Within r²SCAN+U, CoAsO₄ in I4₁md, tetragonal (for T = 300 K) is found to have a cutoff frequency for 50% of the phonon heat transport of 128 1/cm and a cutoff frequency for 90% of the phonon heat transport of 280 1/cm. Within r²SCAN+rVV10, intermetallic Ba₂Ni in P6₃mc, hexagonal is found to have an optical reflectivity R at 450 nm of 50 %, an optical reflectivity R at 550 nm of 49 %, an optical reflectivity R at 633 nm of 48 % and an optical reflectivity R at 650 nm of 48 %. Within r²SCAN+rVV10, amorphous Si–La–O (23.6 at.% Si, 11.6 at.% La and 64.7 at.% O) (remark: a learned potential made the glass; this method failed its lab check; its conductivities tend to be low) is found to have an AF thermal conductivity at 100 K of 0.351 W/(m·K), an AF thermal conductivity at 150 K of 0.463 W/(m·K), an AF thermal conductivity at 200 K of 0.540 W/(m·K), an AF thermal conductivity at 250 K of 0.597 W/(m·K), an AF thermal conductivity at 400 K of 0.699 W/(m·K) and an AF thermal conductivity at 500 K of 0.737 W/(m·K). A fluorine vacancy defect in α-potassium acid fluoride in I4/mcm, tetragonal (growth conditions giving the lowest defect formation energy) was studied in r²SCAN with HSE06 band edges, where its formation energy at the VBM for charge state +1 equals -3.99 eV, its formation energy at the VBM for charge state 0 equals 3.40 eV and its formation energy at the VBM for charge state -1 equals 9.56 eV. cerium technetium nickel silicide (Ce₂TcNi₃Si₄) in P-4m2, tetragonal was studied in r²SCAN, where its formation energy from the elements equals -0.80 eV/atom. Within r²SCAN, intermetallic Y₂Au₃Zn₄Al in P-4m2, tetragonal is found to have an electric field gradient (EFG) V_zz at yttrium nuclei of 5.47 ×10²¹ V/m², a η_Q(Y) of 0.19, an electric field gradient (EFG) V_zz at aluminum nuclei of -1.15 ×10²¹ V/m², a η_Q(Al) of 0.00, a magnitude of C_Q(Al) of 4.06 MHz and a highest pure quadrupole resonance frequency of aluminum of 1.22 MHz. Within r²SCAN, Ba₂Zn(PO₄)₂ in C2/m, monoclinic is found to have a number of electrons in occupied 5p states per Ba atom of 5.9, a Ba 5p-band center vs. VBM (occupied states) of -10.33 eV, a number of electrons in occupied 3d states per Zn atom of 9.9, a Zn 3d-band center vs. VBM (occupied states) of -4.88 eV, a number of electrons in occupied 3p states per P atom of 1.0 and a P 3p-band center vs. VBM (occupied states) of -4.86 eV. Within r²SCAN, orthorhombic Ti₃Sn is found to have a ρ_calc of 6.03 g/cm3. Experimentally, Ti3Sn (P63/mmc) has a density of 6 g/cm³. intermetallic ZrRhPdAl in I-4m2, tetragonal was studied in r²SCAN, where its electric field gradient (EFG) V_zz at palladium nuclei equals -3.58 ×10²¹ V/m², its η_Q(Pd) equals 0.00, its magnitude of C_Q(Pd) equals 57.1 MHz, its highest pure quadrupole resonance frequency of palladium equals 17.1 MHz, its electric field gradient (EFG) V_zz at aluminum nuclei equals 0.45 ×10²¹ V/m² and its η_Q(Al) equals 0.00. Within r²SCAN, zinc-blende carborundum (remark: without LO-TO splitting) is found to have a highest optical phonon frequency at Γ of 798 1/cm. As measured, it has a highest zone-centre phonon of 797.5 cm⁻¹ (3C (zinc blende), 292 K, FTIR reflectance). P-type conduction in Ba₂Sr₂P₂O in I4/mmm, tetragonal was studied in r²SCAN + SOC (remark: The undoped crystal's own electrons and holes change the coefficient by 10 μV/K or more up to 10¹⁸ per cm³ at 900 K, and the second set's often at heavier doping and lower temperature too. Those values hang on the gap, and on giving electrons and holes the same relaxation time. r2SCAN usually makes a gap too narrow. HSE06 gives these bands a gap of 1.19 eV), where its Seebeck coefficient (1e+18 cm⁻³ doping, 900 K) equals 462 uV/K, its Seebeck coefficient (1e+19 cm⁻³ doping, 900 K) equals 481 uV/K, its Seebeck coefficient (1e+20 cm⁻³ doping, 900 K) equals 296 uV/K and its Seebeck coefficient (1e+21 cm⁻³ doping, 900 K) equals 153 uV/K. Within PBEsol+DMFT at 600 K with a fixed double counting, molybdenum iron germanide (MoFeGe) in Pnma, orthorhombic (double counting: fixed, bands: pbesol, kelvin: 600) is found to have a magnetic-ion PDOS normalized to the total DOS at the poorer DMFT gap edge (0 when the gap is absent or determined by a wide band) of 0.00 %. Within r²SCAN, Pb₂OsO₅(OH) in Cm, monoclinic is found to have a number of electrons in occupied 6s states per Pb atom of 1.8, a Pb 6s-band center vs. VBM (occupied states) of -6.59 eV, a number of electrons in occupied 6p states per Pb atom of 0.9, a Pb 6p-band center vs. VBM (occupied states) of -4.15 eV, a number of electrons in occupied 5d states per Os atom of 4.9 and an Os 5d-band center vs. VBM (occupied states) of -6.11 eV. cesium rubidium palladium chloride (CsRb₂PdCl₅) in P4/mbm, tetragonal was studied in r²SCAN+rVV10, where its magnitude of C_Q(Rb) equals 14.8 MHz and its highest pure quadrupole resonance frequency of rubidium equals 7.40 MHz. ordered GaSe₀.₇₅S₀.₂₅ in P6₃mc, hexagonal was studied in derived from AMSET without the carriers' screening of phonons (r²SCAN's bands fitted to HSE06's, with spin-orbit coupling), and from the phonons' Boltzmann equation (r²SCAN+rVV10), where its maximum n-type thermoelectric figure of merit at 900 K (κ_L scaled from 300 K) equals 0.41. Fluorine-site sulfur in C₂₀H₄F₁₀O₆ in P2₁/c, monoclinic (4e (0.46, 0.09, 0.85)) was studied in HSE06, where its acceptor level (-/0) above E_v equals 2.65 eV and its acceptor level (-/0) below E_c equals 2.01 eV.